When BaCa2ZnSe4 (Cmcm) is calculated with r2SCAN+rVV10, the field gradient Vzz (Ba) is -1.72 ×10²¹ V/m², the field gradient's asymmetry (Ba) is 0.46, the quadrupole coupling size (Ba) is 9.84 MHz, the highest NQR line (Ba) is 5.09 MHz, the field gradient Vzz (Ca) is 1.29 ×10²¹ V/m² and the field gradient's asymmetry (Ca) is 0.10. We ran r2SCAN+U on GaVO4 (P-1) and found that its shear modulus is 49 GPa and its Young's modulus is 128 GPa. When the (001) facet of Zr6C2O3N (C2/m) (half a layer of O termination above 3 Zr) is calculated with DFT (r2SCAN), the outer atoms move out from slab middle (O) is -0.31 Å. When RbYBeTe3 (Cmcm) is calculated with r2SCAN+rVV10, the volume is 32.9 Å³ per atom. When Cs2SnCl5I (I4mm) is calculated with DFT (PBEsol), the lowest optical phonon at the zone centre (negative if imaginary) is 25.65 cm⁻¹, the mean electronic relative permittivity is 3.269 and the long-wavelength refractive index (mean over directions) is 1.808. We ran hybrid DFT (HSE06) on a substitutional lanthanum impurity at the silicon site (La(Si)) in Si–N–O glass (40 at.% Si, 40 at.% N and 20 at.% O) (remark: this method failed its lab check in oxides; a learned potential made the glass) and found that its standard deviation over sites of the transition level above valence band (0/-1) is 0.47 eV. When MgPtSi (Pnma) is calculated with DFT (r2SCAN), the unscreened plasma energy of free electrons is 4.82 eV, the least unscreened plasma energy over polarisations is 3.16 eV, the lowest plasmon is 18.53 eV, the plasmonic quality −ε1/ε2 at 633 nm is 0.34, the sunlight absorbed by an opaque piece is 42 % and the daylight through a 10 nm film is 33 %. We ran DFT (r2SCAN) on Ca4Ag (I-42d) and found that its electrons per atom (filled shells, Ag 4d) is 9.9 and its band centre from the Fermi level (filled shells, Ag 4d) is -5.28 eV. We ran r2SCAN+rVV10 on Ba2GaSb2 (C2/m) and found that its mean Bader charge (Ba) is 1.25 e, its mean Bader charge (Ga) is -0.17 e and its mean Bader charge (Sb) is -1.17 e. When an interstitial lithium atom (Li(i)) in PdSe2O5 (C2/c) is calculated with DD-RSH-CAM (remark: further charges may be stable), the transition level above valence band (+1/0) is 3.03 eV and the transition level below conduction band (+1/0) is 1.75 eV. We ran DFT (r2SCAN) on InAl2N3 (Cmc2_1) and found that its quadrupole coupling size (Al) is 1.00 MHz and its highest NQR line (Al) is 0.291 MHz. We ran r2SCAN+rVV10 on In0.2Ga0.08Se0.06S0.66 glass (remark: a learned potential made the glass) and found that its density is 3.551 g/cm³, its Young's modulus is 28.225 GPa, its mean coordination is 3.127, its mean bond length is 2.431 Å and its formation energy is -0.396 eV/atom. We ran DFT (r2SCAN) on CaRu2Zn2C (P4/mmm) and found that its field gradient Vzz (C) is 3.93 ×10²¹ V/m² and its field gradient's asymmetry (C) is 0.00. We ran DFT (r2SCAN) on CaMg14Hf (P4/mmm) and found that its mean interband ε2 from 800 to 2500 nm is 66. When KFe2S2 (I4/mmm) is calculated with r2SCAN shifted to the HSE06 gap, the refractive index at long wavelengths is 2.80, the electronic permittivity is 7.85, the refractive index at 589 nm is 2.15, the birefringence at long wavelengths is 0.922, the birefringence at 589 nm is 1.613 and the onset of direct absorption at 1 per μm is 1.51 eV. When Cu2TeBr6 (R-3) is calculated with r2SCAN+rVV10, the energy above hull is 39 meV/atom, the cohesive energy is 2.54 eV/atom, the density is 4.89 g/cm³ and the formation energy with spin-orbit coupling is -0.352 eV/atom. When Sr2ZnGa4Ge3 (P-4m2) is calculated with DFT (r2SCAN), the resistivity times mean free path along worst axis is 191 ×10⁻¹⁶ Ω m². When HoFe2Ge2 (I4/mmm) is calculated with DFT (r2SCAN), the shear modulus is 58 GPa and the Young's modulus is 149 GPa. We ran DFT (r2SCAN) on ScHf2N3 (P-3m1) and found that its shear modulus is 183 GPa, its Young's modulus is 444 GPa, its Poisson ratio is 0.21, its density is 10.7 g/cm³, its hydrostatic bulk modulus is 256 GPa and its universal anisotropy index is 0.08. We ran DFT (r2SCAN) on Y3Au2Al3 (P-62m) (remark: metallic, and in good metals electrons carry most of the heat) and found that its bulk over shear modulus is 2.84, its longitudinal sound speed is 4.23 km/s, its transverse sound speed is 2.07 km/s, its mean sound speed is 2.33 km/s, its Debye temperature is 246 K and its minimum lattice thermal conductivity is 0.59 W/(m K). We ran the study of doping limits (r2SCAN, against HSE06's band edges) on Ag2CdGeS4 (Pmn21) and found that its p-type doping limit above the valence-band top is 0.21 eV and its n-type doping limit below the conduction-band bottom is 0.36 eV. When the (001) facet of Cs8Pb3Sn2S4 (P1) is calculated with r2SCAN+rVV10, the surface energy is 0.25 J/m². When ZrTi2Ga5 (I4/mmm) is calculated with DFT (r2SCAN), the permittivity at 633 nm (ε1) is 7.7 and the permittivity at 633 nm (ε2) is 26. We ran DFT (r2SCAN) on Au2MoO6 (P42/mnm) and found that its formation energy is -0.69 eV per atom. When the (10-14) facet of La2ZnSnO6 (R-3) (2 O termination above La2ZnSnO2, from the bulk band edges) is calculated with hybrid DFT (HSE06), the surface electron affinity is 2.07 eV. We ran PET-OMat-S (machine-learned potential) on CoCrSb (Pnma) (remark: doubtful: it relaxed to a cell whose proportions differ from the given one's by over 8%) and found that its volume is 15.5 Å³ per atom. When LaPtZn2Ge (Imm2) is calculated with DFT (r2SCAN), the mean Bader basin volume (La) is 21.9 Å³, the mean Bader basin volume (Pt) is 24.0 Å³, the mean Bader basin volume (Zn) is 15.4 Å³ and the mean Bader basin volume (Ge) is 19.7 Å³. We ran r2SCAN+rVV10 on Si-N-C-H glass (28 at.% N, 20 at.% C and 18 at.% H, balance Si, mass density 2.262 g cm⁻³) (remark: a learned potential made the glass) and found that its Young's modulus is 150.424 GPa, its mean bond length is 1.811 Å, its formation energy is -0.403 eV/atom and its pressure is -4.955 GPa. When AgIO3 (Pca2_1) is calculated with rev-vdW-DF2, the volume is 15.4 Å³ per atom. As measured, it has a volume of 15.94 Å³/atom (diffraction). When p-type conduction in B8O (Cm) is calculated with HSE06 with spin–orbit coupling, the Seebeck coefficient at 300 K (doping 1e+18 per cm³) is 420 μV/K, the Seebeck coefficient at 300 K (doping 1e+19 per cm³) is 230 μV/K, the Seebeck coefficient at 300 K (doping 1e+20 per cm³) is 78 μV/K and the Seebeck coefficient at 300 K (doping 1e+21 per cm³) is 71 μV/K. We ran DFT (r2SCAN) on Nb3W2Mo3 (Immm) and found that its shear modulus is 108 GPa, its Young's modulus is 282 GPa, its Poisson ratio is 0.31, its density is 11.8 g/cm³, its hydrostatic bulk modulus is 246 GPa and its universal anisotropy index is 0.34. When Y2Ir2O7 (Fd-3m) is calculated with Meep, on r2SCAN, the wire-grid extinction ratio at 365 nm is 5.8 dB and the wire-grid transmittance at 365 nm is 87 %.